HSE06+D3 run on ε-FeSi (P213) finished: spin contribution to the Fe magnetic moment = 1.86 μB
revPBE+D3 run on ferberite (FeWO4) (P2/c) (remark: D3 may have made this false) finished: spin contribution to the Fe magnetic moment = 3.31 μB; vs measured: ordered moment = 4.75 μB (for Fe, 30 K, neutron powder diffraction)